Simulation summary

As measured, ZnS (10-layer polytype, P63mc) has a volume of 19.76 Å³/atom (diffraction). According to SevenNet-l3i5 (machine-learned potential), ZnS [No. 156] has a cell volume per atom of 20.3 Å³ per atom.

At the r²SCAN+rVV10 level, CeGaTe2 [P21/m] shows a cell volume per atom of 28.7 Å³ per atom.

According to DFT (r2SCAN), Tm(SeO3)Cl [No. 62] has a cell volume per atom of 17.9 Å³ per atom.

According to DFT (PBEsol), BaAgAl2Si [No. 44] has a cell volume per atom of 21.6 Å³ per atom.

At the DFT (r2SCAN) level, YFe4Zn8 [No. 139] shows a cell volume per atom of 14.6 Å³ per atom.

According to DFT (r2SCAN), InCrTeO6 [No. 150] has a cell volume per atom of 11.4 Å³ per atom.

According to DFT (r2SCAN), In2GaAlN4 [No. 111] has a cell volume per atom of 13.1 Å³ per atom.

According to r²SCAN+U+rVV10, CuNOF4 [I4cm] has a cell volume per atom of 12.9 Å³ per atom.